First-principles data

| Crystal | Symmetry | System | Theory | Remark | Result | experiment |
|---|---|---|---|---|---|---|
| AlBN2 | #156 | [1-100] axis strained by -2.25%, remaining dimensions unchanged | PBE+D4 | - | reciprocal of the direction-averaged inverse hole effective mass 0.847 m₀; strain energy per atom 5.557 meV atom⁻¹; uniaxial normal stress (compression negative) -9.919 GPa | - |
| CaMg2Sb2 | P-3m1 | - | mBJ | - | reciprocal of the direction-averaged inverse hole effective mass 0.269 m₀ | - |
| zinc blende SiGe | - | - | PBEsol | - | reciprocal of the direction-averaged inverse hole effective mass 0.147 m₀; GH 57.33 GPa; Young's modulus (Voigt–Reuss–Hill average) 139.2 GPa; C11 138.2 GPa; C12 52.51 GPa | - |
| lead(II) selenite | #11 | sheet, 2 ML | r²SCAN+rVV10 | doubtful | reciprocal of the direction-averaged inverse hole effective mass 2.862 m₀ | - |
| GaAl3N4 | I-42m | -4.5% biaxial strain in the (100) plane, other dimensions held | PBEsol | doubtful | reciprocal of the direction-averaged inverse hole effective mass 0.678 m₀ | - |
| TiSi2GeO8 | #2 | at p = 8 GPa | r²SCAN | - | reciprocal of the direction-averaged inverse hole effective mass 1.433 m₀ | - |
| In2BN3 | #186 | - | mBJ | - | reciprocal of the direction-averaged inverse hole effective mass 0.405 m₀ | - |
| AgBP2S6 | - | sheet, biaxial strain ε∥ = -1.5% | PBEsol+D3 | doubtful: it relaxed to a cell whose proportions differ from the given one's by over 8% | reciprocal of the direction-averaged inverse hole effective mass 0.640 m₀; strain energy per atom 3.654 meV atom⁻¹; average in-plane stress (tensile positive) -1.294 N/m | - |
| wurtzite ZnS | P63mc | +3% biaxial strain in the (0001) plane, other dimensions held | revPBE+D3(BJ) | - | reciprocal of the direction-averaged inverse hole effective mass 0.401 m₀; strain energy per atom 18.55 meV atom⁻¹; mean in-plane stress (negative in compression) 4.796 GPa | unstrained ZnS (P63mc): hole mass 1.4 m_e (along c, top) |
| Ca2PI | #166 | - | PBEsol+D3(BJ) | - | reciprocal of the direction-averaged inverse hole effective mass 0.644 m₀ | - |
| B2NP | #122 | +1.5% (110) biaxial strain | GLLB-SC | - | reciprocal of the direction-averaged inverse hole effective mass 0.778 m₀ | - |
| TiSnS4 | I-4 | on the lattice of ZrSnS4 | AM05 | - | reciprocal of the direction-averaged inverse hole effective mass 1.199 m₀ | - |
| Pb4SSeTe2 | #25 | - | optB86b-vdW | - | reciprocal of the direction-averaged inverse hole effective mass 0.129 m₀ | - |
| ZnCa2N2 | #139 | +1.6% biaxial (001) strain at constant perpendicular cell length | GLLB-SC | - | reciprocal of the direction-averaged inverse hole effective mass 0.780 m₀ | - |
| KO3Br | #160 | +2.4% (0001) biaxial strain | r²SCAN | doubtful | reciprocal of the direction-averaged inverse hole effective mass 2.733 m₀ | - |
| β-cristobalite silicon dioxide | #122 | at p = 4 GPa | PBE+D3 | doubtful | reciprocal of the direction-averaged inverse hole effective mass 5.230 m₀ | - |
| beryllium dichloride | #152 | - | PBE | doubtful | reciprocal of the direction-averaged inverse hole effective mass 4.243 m₀ | - |
| InGaN2 | #122 | - | LDA | - | reciprocal of the direction-averaged inverse hole effective mass 0.230 m₀ | - |
| In2SeS | #160 | - | LDA | - | reciprocal of the direction-averaged inverse hole effective mass 0.206 m₀; GH 17.35 GPa; Young's modulus (Voigt–Reuss–Hill average) 44.03 GPa; C11 78.73 GPa; C12 26.05 GPa | - |
| InScB2O6 | #148 | m/n superlattice, m = 1, n = 1 | PBEsol | - | reciprocal of the direction-averaged inverse hole effective mass 1.504 m₀ | - |
| wurtzite ZnO | P63mc | at 2 GPa | PBE+D3(BJ) | - | reciprocal of the direction-averaged inverse hole effective mass 0.445 m₀ | ZnO (P63mc) at ambient pressure: hole mass 0.59 m_e (overall value) |
| Ti2ScKO6 | #38 | - | PBE | - | reciprocal of the direction-averaged inverse hole effective mass 1.738 m₀ | - |
| magnesium germanium nitride | #166 | +3% (0001) biaxial strain | PBE | - | reciprocal of the direction-averaged inverse hole effective mass 0.524 m₀ | - |
| zinc(II) selenide | - | same cell size and shape as ZnS | PBEsol+D3(BJ) | - | reciprocal of the direction-averaged inverse hole effective mass 0.236 m₀ | unstrained ZnSe (zincblende, F-43m): hole mass 0.6 m_e |